Computed values

Cs$_2$CmBr$_6$ (space group P$\bar{3}$m1, No. 164) was studied in r2SCAN+rVV10, where its mean atomic volume equals 36 Å³/atom.
Within DFT-r2SCAN, tetragonal double perovskite TaHoBa$_2$O$_6$ is found to have an in-plane (ab) electron effective mass of 0.84 m₀ and a conduction-band effective mass along c of 0.50 m₀.
Zn$_3$AgRh$_2$ (space group Cmmm, No. 65) was studied in DFT-r2SCAN, where its calculated electronic band gap equals 0.0 eV.
Within DFT-r2SCAN, cubic Laves phase Ir$_2$Ca is found to have a Curie temperature (Tc) of 101 K, a mean-field transition temperature T$_{MF}$ of 120 K, a Θ$_{CW}$ of 120 K and a total magnon bandwidth W$_{mag}$ of 382 meV.
Ni$_{17}$Sr$_2$ (space group R$\bar{3}$m, No. 166) was studied in DFT-r2SCAN, where its net magnetic moment μ equals 0.5 μB/atom.
Within DFT-HSE06, VCsO$_3$ (space group Pbcm, No. 57) (remark: it relaxed far from the starting structure) is found to have a mean atomic volume of 22 Å³/atom. Measurements on it find a volume of 19.11 Å³/atom (diffraction).
V2CrCoIr2Al2 (space group P-4m2) was studied in DFT-r2SCAN, where its imaginary part of the interband dielectric function at 3 eV equals 27 and its imaginary part of the interband dielectric function at 5 eV equals 11.
Within r2SCAN+rVV10 shifted to the HSE06 gap, Ag2 Br8 Np1 Pb1 (space group P-1) is found to have a n(0) of 2.10, an electronic dielectric constant of 4.41, a n at 589 nm of 2.26, a zero-frequency electronic birefringence Δn(0) of 0.145, a birefringence at a wavelength of 589 nm of 0.281 and a direct absorption edge (α = 1 μm⁻¹) of 2.03 eV.
AgCaSeCl (space group R$\bar{3}$m, No. 166) ((0001) biaxial strain, ε$_∥$ = +3%, ε$_⊥$ = 0) was studied in optB88-vdW (remark: doubtful: it relaxed to a cell whose proportions differ from the given one's by over 8%), where its ΔE vs. the undeformed cell equals 15.22 meV atom⁻¹ and its average in-plane normal stress (+ tensile, − compressive) equals 3.154 GPa.
CrPdRb$_2$S$_4$ (space group Fddd, No. 70) was studied in r2SCAN+rVV10, where its m*$_{DOS}$ (electrons) equals 7.1 m₀, its effective conduction band density of states (300 K) equals 4.7e+20 cm⁻³, its gap to the next-higher conduction band equals 0.00 eV, its hole eff. mass equals 1.4 m₀, its valence band DOS mass equals 2.3 m₀ and its effective DOS N$_v$ (T = 300 K) equals 9e+19 cm⁻³.
Within r2SCAN+rVV10 with HSE06 band edges, a barium monovacancy ($\mathrm{V_{Ba}}$) in MgCaBaSbP (space group Cmc2$_1$, No. 36) (defect formation energy minimized over growth conditions) (remark: further charges may be stable) is found to have a formation energy (E$_F$ = E$_g$/2) of 2.79 eV.
Ga$_6$PSb$_5$ (space group Pmm2, No. 25) was studied in PET-OMat-S (machine-learned potential), where its mean atomic volume equals 28 Å³/atom.